| compound | space group | case | functional | remark | result | lab value |
|---|---|---|---|---|---|---|
| Ba2IrNiO6 | Fm-3m, cubic | (001) plane strained biaxially by +3% | DFT-PBEsol | doubtful: two programs disagree under PBEsol | electronic DOS in a window of about ±0.2 eV centered on the Fermi energy 0.379 states/eV per atom; energy difference ΔE with respect to the unstrained lattice 13.44 meV per atom; average in-plane stress (σxx + σyy)/2 (tensile > 0) 5.038 GPa | - |
| Ba3Si2As4 | C2/c | - | r2SCAN+rVV10 | - | bandgap pressure coefficient αP -36.3 meV/GPa; calculated dE_g/d ln V 1.57 eV; calculated hydrostatic deformation potential of the lowest direct gap (dE/d ln V) 2.35 eV; K 43.1 GPa | - |
| ordered Hf0.5Zr4.5Zn | P4/mmm, tetragonal | - | DFT (r2SCAN) | metallic, and in good metals electrons carry most of the heat | K/μ 2.17; vl 4.60 km s⁻¹; transverse elastic wave velocity vt 2.45 km s⁻¹; mean acoustic wave velocity 2.74 km s⁻¹; θ_Debye 294 K; lower limit of lattice thermal conductivity 0.69 W/(m K) | - |
| As2GaLiNa2 (130) surface | Cmce, orthorhombic | Na termination above As, Na, LiGa, As, Na and As | DFT (r2SCAN) | - | unoccupied surface-state position below the conduction band edge 0.17 eV; average surface stress (fxx + fyy)/2 (positive in tension) 0.3 N/m | - |
| λ-BNdO3 | - | for T = 600 K | DFT (r2SCAN) | - | lattice heat conductivity 2.2 W/(m K); κL (isotopically pure) 2.4 W/(m K); polycrystalline lattice thermal conductivity (100 nm grain size) 1.9 W/(m K); thermal diffusivity due to phonons 0.72 mm²/s; isochoric volumetric heat capacity 3.01 MJ/(m³ K); heat-capacity-weighted phonon–phonon linewidth in per cent of frequency 6.1 | - |
| amorphous La30Zr29Al24Hf17 oxide | - | - | r2SCAN+rVV10 | a learned potential made the glass | isochoric specific heat capacity from harmonic phonons at 500 K 0.459 J g⁻¹ K⁻¹; isochoric specific heat capacity from harmonic phonons at 600 K 0.474 J g⁻¹ K⁻¹ | - |
| melt-quenched amorphous Si0.94Al0.06O0.207N1.175 | - | - | r2SCAN+rVV10 | a learned potential made the glass | gravimetric density 2.942 g/cc; Young's modulus E 228.398 GPa; mean cationic coordination number ⟨CN⟩ 4.000; bond length averaged over all bonds 1.736 Å; formation energy E_f -1.323 eV per atom | - |
| Ba2MgAg3Bi4 | P-4m2 | - | r2SCAN+rVV10 | - | mean ε2 over 800–2500 nm (interband only, no Drude term) 9.5 | - |
| MgSe | Pmmn, orthorhombic | - | r2SCAN+rVV10 | - | V/N 27.7 Å³/atom | - |
| AuIMgSe | Pmc21, orthorhombic | - | HSEsol | - | magnetization M 0.00 μB per atom | - |
| AuCuPtSc | Pmmm, orthorhombic | in the unit cell of ScPtNiCu | WC | - | electronic DOS in a window of about ±0.2 eV centered on the Fermi energy 0.625 states/eV per atom; average Fermi velocity 3.543 10⁵ m/s | - |
| LuScTe | P4/nmm | - | MACE-MPA-0 (machine-learned potential) | - | elastic stiffness constant C44 36.76 GPa; Hill-averaged Poisson ratio 0.375; polycrystalline longitudinal sound velocity 3.622 km s⁻¹; polycrystalline transverse sound velocity 1.620 km s⁻¹; Debye temperature from elastic wave velocities 188.0 K | - |
| Ag2Au3Cu3 | Immm, orthorhombic | - | DFT (r2SCAN) | - | CIELAB lightness 86; CIELAB a* 2; CIELAB b* 12; C* (CIELAB color) 12 | - |
| Ba6Na2Nb2O17P2 | P-3m1, trigonal | - | DFT (r2SCAN) | - | shear modulus 49.6 GPa; elastic modulus 126 GPa; ν 0.27; volumetric mass density 5.40 g/cc; K 89.0 GPa; universal elastic anisotropy (AU) 0.17 | - |
| CdIn4O8Zn | R3m, rhombohedral | (0001) plane strained biaxially by +0.8% | hybrid DFT (HSE06) | - | lowest zone-center optical phonon frequency (negative if imaginary) 79.19 cm^-1 | - |
| MgBi2O6 | P42/mnm | Pb substituting for Bi, 1 in 8 | hybrid DFT (HSE06) | - | calculated largest gap near EF 0.953 eV; calculated HOMO-LUMO gap 0.000 eV | MgBi2O6 (P42/mnm): optical gap 1.8 eV (at an unstated temperature, on a degenerate n-type polycrystal) |
| tetragonal V3B2(100)/rhombohedral La4Ti3O12(01-12) stack | - | - | r2SCAN+rVV10 | - | shortest interfacial contact distance 1.88 Å; interfacial dipole energy 2.13 eV | - |
| Zr in place of Ti at the interface of Ti5Si3(10-11) on Si(001) | - | 1.69×10¹⁴ per cm² | hybrid DFT (HSE06) | the contact is strongly strained; an idealized interface; the same calculation in r2SCAN failed its lab check | dopant energy at the interface relative to that in bulk Ti5Si3 -0.31 eV | - |
| K2SSe2Zr | C2/c, monoclinic | - | r2SCAN+rVV10 | - | mean energy of the filled sulfur 3p states measured from the valence band edge -1.54 eV | - |
| AlIn5La | P4/mmm, tetragonal | - | DFT (r2SCAN) | - | Vzz(La) -0.55 ×10²¹ V/m²; ηQ(La) 0.00; absolute value of eQV_zz/h at the lanthanum nucleus 2.76 MHz; highest nuclear quadrupole resonance frequency of lanthanum 0.591 MHz; Vzz(Al) -0.22 ×10²¹ V/m²; ηQ(Al) 0.00 | - |
| Na4YSb3Te8 | P4332 | - | DFT (r2SCAN) | - | calculated Eg (with SOC) 1.35 eV | - |
| AuInN2Ti4 | P-6m2, hexagonal | - | hybrid DFT (HSE06) | doubtful: it includes the strain energy of another functional's geometry | E_form -1.17 eV per atom | - |
| C18H18N2 | P-1, triclinic | - | r2SCAN+rVV10 | - | bulk modulus B0 12 GPa | - |
| O8Sr2Ti3 | C2/m, monoclinic | - | G0W0 with spin-orbit coupling | - | calculated energy gap 3.67 eV | - |
| BeAg2TiSe4 | I-4 | at 1 GPa | DFT (r2SCAN) | - | calculated energy gap 1.25 eV | - |
| AlN2Ti2V | Imm2, orthorhombic | - | DFT (r2SCAN) | - | V/N 11.7 Å³/atom | - |
| Cl2Cu3O6Se2 | P-1, triclinic | - | r2SCAN+U | - | magnetization M 0.00 μB per atom | - |
| Cu2HgO4Sn2 | C2/m, monoclinic | - | r2SCAN+rVV10 | - | E_form -1.23 eV per atom | - |
| CrO9Sr3Ti2 | C2/m, monoclinic | - | r2SCAN+U | - | magnetization M 0.00 μB per atom | - |
| AcCsS3Sn | P21/m, monoclinic | - | r2SCAN+rVV10 | - | mh* (∥ b) 0.40 m_e; hole effective mass at 17° from the normal to the ab plane 13 m_e | - |
| BiNa3O4 | P2/c, monoclinic | conduction-band electrons | r2SCAN+SOC | - | thermopower S with 1e+18 carriers/cm³ at 300 K -383 uV/K; thermopower S with 1e+19 carriers/cm³ at 300 K -194 uV/K; thermopower S with 1e+20 carriers/cm³ at 300 K -61 uV/K | - |
| FeO7RuY2 | Imma, orthorhombic | for T = 300 K | r2SCAN+U | - | third- to second-order force ratio F3/F2 in percent at classical thermal displacements 15; percent of heat-carrying phonon scattering due to four-phonon processes 15; percentage contribution of tunneling to thermal conductivity 21 | - |